Calculated properties

At the PBEsol+D3(BJ) level, In5P2As3 [I-4m2] shows a calculated band gap of 0.00 eV. In experiments on In5P2As3 (alloy, F-43m), the band gap is 0.79 eV (film, 77 K, photoluminescence).

At the hybrid DFT (HSE06) level, HoCu3Fe4O12 [Im-3] (remark: 4f levels left out) shows a calculated band gap of 2.05 eV.